Within r2SCAN meta-GGA, trigonal KAlCr2O8 [#164] is found to have a hole mass (in the ab plane) of 1.5 m_e.
Experiment gives S (R-3) a volume of 24.10 Å³/atom (diffraction). Within r2SCAN+D3(BJ), rhombohedral S [#148] is found to have a volume of 23.1 Å³ per atom.
orthorhombic LiAl2VN4 [#65] was studied in r2SCAN meta-GGA, where its volume equals 8.4 Å³ per atom.
monoclinic BiScS3 [#11] was studied in r2SCAN and r2SCAN+rVV10, where its highest polar longitudinal frequency equals 380 cm-1.
Within DFT (PBEsol), tetragonal FrK2NbO4 [#121] ([110]–[001] shear strain: +3%) is found to have a mean electron mass of 0.51 electron masses.
Within r2SCAN meta-GGA, tetragonal LiMn2IrPt2 [#123] is found to have a bulk modulus of 132 GPa.
rhombohedral Cd4ZnO5 [#160] was studied in r2SCAN + SOC, where its valence spin splitting equals 5 meV, its valence spin splitting coefficient α equals 0.48 eV Å, its conduction spin splitting equals 1 meV and its conduction spin splitting coefficient α equals 0.34 eV Å.
Within r2SCAN + SOC, electrons in NaLi5Sn4 [R3m] (remark: The undoped crystal's own electrons and holes change the coefficient by 10 μV/K or more up to 10²¹ per cm³ at 300 K, up to 10²¹ at 600 K and up to 10²¹ at 900 K, and the second set's often at heavier doping and lower temperature too. Those values hang on the overlap, and on giving electrons and holes the same relaxation time. r2SCAN can close a real gap. HSE06 gives these bands no gap) is found to have a Seebeck coefficient at 600 K (doping 1e+18 per cm³) of -20 μV/K, a Seebeck coefficient at 600 K (doping 1e+19 per cm³) of -20 μV/K, a Seebeck coefficient at 600 K (doping 1e+20 per cm³) of -20 μV/K and a Seebeck coefficient at 600 K (doping 1e+21 per cm³) of -19 μV/K.
Within r2SCAN+rVV10, Pd(111) on TiO2(110) (brookite structure) is found to have a spacing of 1.93 Å.
cubic MgZn3Se4 [#215] was studied in a fit to the RPA's screening (on r2SCAN's bands), where its inverse range of the screening equals 1.19 Å⁻¹.
cubic Ta3V3C [#227] was studied in r2SCAN meta-GGA, where its elastic constant (C11) equals 347 GPa, its elastic constant (C12) equals 171 GPa and its elastic constant (C44) equals 109 GPa.
Na2CdCl4 [Cmmm] (on the lattice of Na2MgCl4) was studied in r2SCAN meta-GGA (remark: without LO-TO splitting), where its top optical phonon equals 228 cm⁻¹.
monoclinic Ba2FeTeO6 [#12] was studied in r2SCAN+U, where its field gradient Vzz (Fe) equals 18.0 ×10²¹ V/m² and its field gradient's asymmetry (Fe) equals 0.54.
Within r2SCAN meta-GGA, an orthorhombic SrCa3Sn2(010) slab [#26] (Sr termination above Sn) is found to have an empty surface states below conduction bottom of 0.17 eV and a tensile surface stress averaged over directions of -0.2 N/m.
the AuSn(10-11)/CuScS2(11-20) interface was studied in r2SCAN+rVV10, where its shortest distance across equals 2.53 Å.
Within r2SCAN+rVV10 and r2SCAN, monoclinic C16H14K2N6O5 [#5] is found to have a mean longitudinal polar phonon of 29 meV.